Calculated properties

When rhombohedral Y7BCl12 [#148] is calculated with r²SCAN+rVV10, the boron site moment is -0.09 μB.

When tetragonal In8CaLi4 [#139] is calculated with DFT-r2SCAN, the indium 5s occupation number per atom is 1.2, the occupied In 5s band center relative to the Fermi level is -5.36 eV, the indium 5p occupation number per atom is 2.2 and the occupied In 5p band center relative to the Fermi level is -2.86 eV.

When hexagonal Mg19Sr5Si12 [#189] is calculated with DFT-r2SCAN, the E_form is -0.32 eV atom⁻¹.

When monoclinic Mg2Si2As3P [#5] is calculated with HSE06 with spin–orbit coupling, the undoped Seebeck coefficient at 900 K in the density-of-states scattering model is -798 μV K⁻¹.

When orthorhombic TbGeO3F [#36] is calculated with DFT-r2SCAN, the density ρ is 7.31 g cm⁻³ and the energy relative to competing phases is 154 meV/atom.

We ran r²SCAN+U on LaNpO2Cl2 [P4mm] and found that its E_form is -3.36 eV atom⁻¹.

When monoclinic Zn3CuBa3 [#12] is calculated with DFT-r2SCAN, the mean net atomic charge of Ba from Bader analysis is 1.03 e, the mean net atomic charge of Cu from Bader analysis is -0.70 e and the mean net atomic charge of Zn from Bader analysis is -0.80 e.

We ran r²SCAN0 on spinel Ga2ZnO4 [#227] and found that its E_form is -2.08 eV atom⁻¹.

We ran DFT-PBEsol on monoclinic MgCaSrTe3 [#15] and found that its softest optical mode frequency at q = 0 (negative if unstable) is -35.67 cm-1, its average ε∞ is 7.302 and its direction-averaged n(0) is 2.702.

We ran DFT-r2SCAN on monoclinic Au2CoLa7 [#15] and found that its plasma frequency is 1.67 eV, its RMS Fermi velocity is 1.77 ×10⁵ m/s, its ρ0λ product is 34.1 ×10⁻¹⁶ Ω m², its ħω_p,min is 1.50 eV, its maximum plasma frequency is 1.85 eV and its best-axis ρλ is 29.8 ×10⁻¹⁶ Ω m².

When monoclinic Ga10Sr3GeO20 [#12] is calculated with DFT-r2SCAN, the mean net atomic charge of Sr from Bader analysis is 1.68 e, the mean net atomic charge of Ga from Bader analysis is 1.95 e, the mean net atomic charge of Ge from Bader analysis is 2.53 e and the mean net atomic charge of O from Bader analysis is -1.35 e.

When triclinic MnSb2F12 [#2] is calculated with r²SCAN+U+rVV10, the mean atomic volume is 13.3 Å³ per atom. As measured, it has a volume of 14.37 Å³/atom (diffraction).

When NaYbMnO3 [Cmcm] is calculated with DFT-HSE06, the calculated bandgap is 2.60 eV.

We ran DFT-PBEsol on In3P2As [P63mc] and found that its mean atomic volume is 26.3 Å³ per atom.

When rhombohedral SnCaSe2 [#166] is calculated with r²SCAN+rVV10, the in-plane electron effective mass m*ab is 0.20 m₀ and the effective mass of electrons along the crystallographic c axis is 0.65 m₀.

When monoclinic MnZnF5 [#14] is calculated with r²SCAN+U, the electron DOS effective mass is 4.3 m₀, the CB effective density of states at 300 K is 2.3e+20 per cm³, the spacing of the two lowest conduction bands in the spin channel of the CBM is 0.11 eV, the hole effective mass is 28 m₀, the valence band DOS mass is 17 m₀ and the effective density of states in the valence band at 300 K is 1.8e+21 per cm³.

When cubic Th31Yb [#221] is calculated with DFT-PBEsol, the bulk elastic modulus is 60 GPa.

We ran r²SCAN+rVV10 on Pbca HfO2(010) on P-31m BaSb2O6(10-11) and found that its work of interfacial separation is 1.99 J/m² and its shortest distance across the interface is 1.96 Å.

We ran DFT-HSE06 on monoclinic Fe2CuCsBr8 [#12] and found that its calculated minimum direct energy gap is 1.85 eV.

We ran a hydrogen-like model (on r²SCAN+rVV10's band mass) on As incorporated on the Te sublattice (AsTe) in monoclinic Ga2Te3 [#9] (remark: a hydrogen-like estimate) and found that its acceptor ionization energy ΔEA from the valence band edge is 0.03 eV and its deepest defect level measured from the nearest band edge is 0.03 eV.

We ran DFT-HSE06 on O on P's site next to Si on Ga's site in zinc-blende GaP [F-43m] and found that its E_bind (energy cost of separating the pair) for (O_P-Si_Ga)²⁺ formed from O_P⁺ + Si_Ga⁺ is -0.03 eV and its E_bind (energy cost of separating the pair) for (O_P-Si_Ga)⁰ formed from O_P⁻ + Si_Ga⁺ is 1.00 eV.

When tetragonal Ce2Ca2H9 [#139] is calculated with DFT-r2SCAN, the mass loss as H2 in the first decomposition step is 0.18 %.

We ran DFT-HSE06 on Al6TeO12 [P-31c] and found that its calculated bandgap is 5.06 eV.

We ran r²SCAN+rVV10 on triclinic Ba2Te3 [#2] and found that its F_vib including zero-point energy at 50 K is 13 meV/atom, its F_vib including zero-point energy at 100 K is 3 meV/atom, its F_vib including zero-point energy at 200 K is -33 meV/atom, its F_vib including zero-point energy at 298 K is -81 meV/atom, its F_vib including zero-point energy at 600 K is -272 meV/atom and its F_vib including zero-point energy at 1000 K is -585 meV/atom.

When tetragonal CuAgF3 [#139] is calculated with DFT-r2SCAN, the E_hull is 41 meV/atom, the cohesive energy Ec is 3.42 eV atom⁻¹ and the density ρ is 6.05 g cm⁻³.

We ran DFT-r2SCAN on monoclinic Ge2SiO6 [#15] and found that its specific heat at constant volume at 298 K is 0.549 J g⁻¹ K⁻¹.

We ran DFT-PBEsol on monoclinic PdBaSe2O6 [#15] and found that its E_form is -1.37 eV atom⁻¹.

When rhombohedral SnInTe [#166] is calculated with DFT-HSE06, the calculated minimum direct energy gap is 0.33 eV, the calculated SOC-corrected band gap is 0.20 eV and the calculated minimum vertical band gap in the presence of SOC is 0.20 eV.

When hexagonal Ni12Ce2As7 [#174] is calculated with DFT-r2SCAN, the calculated bandgap is 0.00 eV.

We ran DFT-r2SCAN on orthorhombic GaSc2Y3N6 [#25] and found that its E_form is -1.68 eV atom⁻¹.

When tetragonal Zn6PdRh [#123] is calculated with DFT-r2SCAN, the Rh 4d projected DOS at the Fermi level (states/eV per Rh atom) is 0.59, the Pd 4d projected DOS at the Fermi level (states/eV per Pd atom) is 0.19 and the Zn 3d projected DOS at the Fermi level (states/eV per Zn atom) is 0.010.

We ran DFT-HSE06 on Mn incorporated on the W sublattice (MnW) in scheelite-type WBaO4 [#88] (1 in 4) and found that its calculated occupied-unoccupied gap is 2.080 eV, its total spin magnetic moment of the cell is 1 μB and its maximum atom-resolved spin moment is 0.947 μB.